First-principles data

We ran PBEsol, at 300 K with vibrations on rhombohedral Al2 Cu1 Zr1 in R3̄m and found that its PBEsol volume at room temperature including vibrational effects is 15.97 Å^3/atom. We ran PBEsol, at 300 K with vibrations on IrGe in Pnma and found that its PBEsol volume at room temperature including vibrational effects is 15.54 Å^3/atom. When it is measured, the volume is 15.37 Å³/atom (diffraction). When cubic Pa1 Tc2 Ti1 in Fm3̄m is calculated with PBEsol, at 300 K with vibrations, the PBEsol volume at room temperature including vibrational effects is 17.03 Å^3/atom. When rhombohedral Ti₂CH in R3̄m is calculated with PBEsol, at 300 K with vibrations, the PBEsol volume at room temperature including vibrational effects is 10.07 Å^3/atom. We ran PBEsol, at 300 K with vibrations on cubic As4 Ho3 Sc1 in Pm3̄m and found that its PBEsol volume at room temperature including vibrational effects is 22.68 Å^3/atom. We ran PBEsol, at 300 K with vibrations on orthorhombic B6 Fe2 Lu1 in Immm and found that its PBEsol volume at room temperature including vibrational effects is 8.55 Å^3/atom. We ran PBEsol, at 300 K with vibrations on hexagonal Bi3 Hg1 Zr5 in P6₃/mcm and found that its PBEsol volume at room temperature including vibrational effects is 22.49 Å^3/atom. When SrCaHg6 in P-6m2 is calculated with PBEsol, at 300 K with vibrations, the PBEsol volume at room temperature including vibrational effects is 25.39 Å^3/atom. When TbBi in Fm-3m is calculated with PBEsol, at 300 K with vibrations, the PBEsol volume at room temperature including vibrational effects is 30.78 Å^3/atom. When it is measured, the volume is 30.96 Å³/atom (diffraction). We ran PBEsol, at 300 K with vibrations on Y2Au in Pnma and found that its PBEsol volume at room temperature including vibrational effects is 25.67 Å^3/atom. As measured, Y2Au (Pnma) has a volume of 26.05 Å³/atom (293 K, diffraction). When cubic Hg4 Sb1 Te3 in P4̄3m is calculated with PBEsol, at 300 K with vibrations, the PBEsol volume at room temperature including vibrational effects is 34.21 Å^3/atom. We ran PBEsol, at 300 K with vibrations on cubic As6 Ir7 Mg4 in Im3̄m and found that its PBEsol volume at room temperature including vibrational effects is 15.73 Å^3/atom. Experimentally, it has a volume of 15.53 Å³/atom (diffraction).